Q: What does r²SCAN give for LaMnRhP2 (I-4m2)?
A: The bulk modulus is 100 GPa.

Q: What does r²SCAN give for monoclinic CaH2P4O12 (P2_1/c, #14)?
A: The energy above hull is 0.0 meV/atom, the cohesive energy is 5.15 eV/atom and the density is 2.43 g/cm³.

Task: estimate the r²SCAN+rVV10 with HSE06 band edges result for a BaB2Se6 (001) [Cmce]/MoO3 (100) [Pnma] stack.
Answer: valence offset (film less substrate) 2.74 eV and conduction offset (film less substrate) 2.13 eV

Task: estimate the B3PW91 result for orthorhombic CuInSSe (I2_12_12_1, #24) (uniaxial [001] strain of -1.5%).
Answer: calculated smallest direct gap 1.282 eV, energy relative to the unstrained cell 0.766 meV/atom and uniaxial stress, positive in tension -0.610 GPa
As measured, unstrained CuInSSe (I-42d) has a band gap of 1.25 eV (powder, diffuse reflectance).

Q: What does HSE06+SOC give for orthorhombic CaPtP (Pmc2_1, #26)?
A: The undoped conductivity over relaxation time (300 K) is 1.7 ×10¹⁸ per Ω m s, the undoped conductivity over relaxation time (600 K) is 3.7 ×10¹⁸ per Ω m s and the undoped conductivity over relaxation time (900 K) is 6.2 ×10¹⁸ per Ω m s.

Task: estimate the r²SCAN result for hexagonal YNi3Ga2 (P-62m, #189).
Answer: colour CIELAB (L*) 79, colour CIELAB (a*) -2, colour CIELAB (b*) 6 and colour CIELAB (C*) 6

Task: estimate the r²SCAN+rVV10 result for monoclinic BiZn2RhO5 (Cm, #8).
Answer: density 8.05 g/cm³, energy above competing phases 40 meV/atom and cohesive energy 4.23 eV/atom

Task: estimate the HSE result for triclinic Hf3ZrO8 (P-1, #2).
Answer: calculated band gap 5.51 eV